Calculated properties

## Ba3InTi2O9 (space group P-3m1)
r²SCAN results
Curie point temperature: 138 K
mean-field critical temperature: 210 K
Weiss temperature: 210 K
magnon energy bandwidth: 547 meV

## InTiI4 (space group C2/m)
r2SCAN+U+rVV10 results
formation energy relative to the convex hull: 39 meV atom⁻¹
ρ: 4.89 g cm⁻³
ΔHf (incl. SOC): -0.748 eV atom⁻¹

## BaTe3 (space group P-421m), holes
HSE06+SOC results
thermoelectric power (TEP) at room temperature with doping of 1e+18 per cubic centimetre: 665 μV/K
thermoelectric power (TEP) at room temperature with doping of 1e+19 per cubic centimetre: 467 μV/K
thermoelectric power (TEP) at room temperature with doping of 1e+20 per cubic centimetre: 274 μV/K
thermoelectric power (TEP) at room temperature with doping of 1e+21 per cubic centimetre: 104 μV/K

## cubic V-Pt-In compound V6PtIn (space group Pm-3, #200)
r²SCAN results
density of states at the Fermi level: 0.97 per eV per atom

## monoclinic sodium lithium oxide (Na2LiO3) (space group Cm, #8)
LDA results
remark: doubtful
harmonic average of the effective mass of holes over crystal directions: 8.126 m_0

## CuScSb2S5 (space group Cmc21)
r2SCAN+SOC results
remark: The undoped crystal's own electrons and holes change the coefficient by 10 μV/K or more up to 10¹⁸ per cm³ at 900 K, and the second set's often at heavier doping and lower temperature too. Those values hang on the gap, and on giving electrons and holes the same relaxation time. r2SCAN usually makes a gap too narrow. HSE06 gives these bands a gap of 1.53 eV
Seebeck coefficient S (undoped, DOS scattering, 600 K): -770 μV/K
Seebeck coefficient S (undoped, DOS scattering, 900 K): -522 μV/K

## orthorhombic Sc-Pd compound Sc5Pd2 (space group Cccm, #66)
r²SCAN results
cell volume per atom: 20.8 Å³/atom

## hexagonal zirconium beryllium silicide (ZrBeSi) (space group P63/mmc, #194)
r²SCAN results
450 nm reflectance: 48 %
550 nm reflectance: 51 %
633 nm reflectance: 52 %
650 nm reflectance: 52 %

## rhombohedral Ta-Cr-Ru compound Ta2Cr3Ru (space group R-3m, #166)
LAK results
DOS within ~0.2 eV of EF: 1.252 states/eV per atom

## VPdAl2 (space group P4/mmm)
r²SCAN results
ρλ along the worst axis: 25.9 ×10⁻¹⁶ Ω m²

## monoclinic Ba-Sr-Ca compound Ba2Sr7Ca2 (space group C2/m, #12)
r²SCAN results
cell volume per atom: 56.9 Å³/atom

## monoclinic Sr-Pd-Pt-Bi compound SrPdPtBi2 (space group P21/m, #11)
r2SCAN+rVV10 results
real part of the relative permittivity at 633 nm: -2.9
imaginary permittivity ε″ at 633 nm: 11

## Ba2InZrO6 (space group Fm-3m)
r²SCAN results
wavelength of the dip in reflectivity: 730 nm
reflectance at the local minimum of the reflection spectrum: 0.0 %

## orthorhombic Ba-Mg-Ga compound Ba4MgGa3 (space group Pmm2, #25)
r²SCAN results
EFG Vzz (Mg): -2.52 ×10²¹ V/m²
Mg quadrupolar asymmetry parameter ηQ: 0.21
modulus of the magnesium nuclear quadrupole coupling e²Qq/h: 12.1 MHz
highest nuclear quadrupole resonance frequency of magnesium: 3.60 MHz

## monoclinic Ti-V-Mo compound Ti2VMo6 (space group C2/m, #12)
r²SCAN results
density of states at the Fermi level: 0.76 per eV per atom

## tetragonal Heusler Rh2FeSb
r²SCAN results
bulk modulus B0: 197 GPa

## tetragonal tin silicide (SnSi5) (space group I-4m2, #119)
LDA results
remark: doubtful: it includes the strain energy of another functional's geometry
formation energy: 0.09 eV atom⁻¹

## hexagonal Cr2AlC(0001) deposited on InSe(0001) (P63/mmc)
r2SCAN+rVV10 with HSE06 band edges results
remark: this method failed a lab check: a barrier's change between two metals on one substrate
n-type Schottky barrier: 0.770 eV
p-type Schottky barrier: 0.352 eV

## monoclinic C22H14N2 (space group P21/c, #14), 2 GPa
MACE-MPA-0+D3(BJ) (machine-learned potential) results
cell volume per atom: 8.7 Å³/atom
measured: C22H14N2 (P21/c) at ambient pressure: volume = 9.59 Å³/atom (293 K, diffraction)

## monoclinic SrP2O6 (space group P21/c, #14), T = 300 K
r²SCAN results
median vg (heat carriers, highest-κ direction): 1.7 km/s
median τph (heat carriers, highest-κ direction): 1.7 ps

## rhombohedral WTeO6 (space group R-3, #148)
r²SCAN results
electron Fröhlich coupling constant: 1.69
polaron binding energy for electrons: 137 meV
e⁻ polaron eff. mass: 0.86 m_0
Fröhlich coupling constant α for holes: 4.17
hole-polaron binding energy Eb: 351 meV
hole-polaron mass m_pol: 11 m_0

## MgZnPd6Cu4 (space group P-3m1), 1 + 1 superlattice
LDA results
DOS within ~0.4 eV of EF: 0.271 states/eV per atom

## orthorhombic magnesium zinc platinum oxide (MgZnPtO4) (space group Imma, #74)
r²SCAN results
harmonic average of the effective mass of holes over crystal directions: 1.713 m_0

## I41/amd Mo2N(001) on P63mc CdS(10-10)
r2SCAN+rVV10 with HSE06 band edges results
remark: this method failed a lab check: a barrier's change between two metals on one substrate
n-type Schottky barrier: -0.00886 eV
p-type Schottky barrier: 2.20 eV

## dietzeite (Ca2CrO4(IO3)2·H2O)
r²SCAN results
ΔE(VB1–VB2): 0.00 eV

## tetragonal Pt2Si
r²SCAN results
electron-phonon interaction constant λel-ph: 0.26
Σλ_ν/λ for the three lowest phonon branches (ν = 1–3): 72 %
Tc: 0.00 K
superconducting critical temperature Tc (anisotropic calculation): 0.26 K
phonon-enhanced Sommerfeld coefficient: 2.1 mJ/(K² mol of formula units)
sum of the spin-up and spin-down DOS at the Fermi energy: 0.24 per eV per atom

## tetragonal Nb-V-Mn compound Nb3V2Mn7 (space group P4/mmm, #123)
r2SCAN+DMFT at 600 K with a fixed double counting, paramagnetic results
paramagnetic DMFT band gap: 0.0 eV
maximum DMFT instantaneous local moment √⟨m_z²⟩: 2.80 Bohr magnetons
largest screened local moment along one axis from paramagnetic DMFT: 2.11 Bohr magnetons

## monoclinic Ba8PtSi2O14 (space group C2/m, #12)
HSE06 results
calculated energy gap: 3.95 eV

## cubic Mg-Zr-Ir-In compound MgZrIrIn (space group F-43m, #216), T = 600 K
r²SCAN results
upper cut-off frequency enclosing 50% of the integrated spectral thermal conductivity κ(ω): 58 cm-1
upper cut-off frequency enclosing 90% of the integrated spectral thermal conductivity κ(ω): 123 cm-1

## NiGa7Al24N32 (space group Cm)
r²SCAN results
formation energy: -1.33 eV atom⁻¹

## Hf2Fe2Ir2TlGa (space group P-4m2)
mTASK results
R(589 nm): 51.05 %
index of refraction at 589 nm: 4.483
extinction coefficient at 589 nm: 2.563
index of refraction at 193 nm: 1.902
extinction coefficient at 193 nm: 2.402

## cubic zinc chromium oxide (ZnCr2O4) (space group Fd-3m, #227), T = 600 K
r2SCAN+U results
κ_lat: 20 W/mK
lattice contribution to thermal conductivity in the isotopically pure limit: 20 W/mK
κL at 100 nm grain size: 10 W/mK
phonon thermal diffusivity Dph: 5.4 mm²/s
volumetric heat capacity at constant volume: 3.67 MJ/(m³ K)
heat-capacity-weighted anharmonic linewidth (% of frequency): 1.3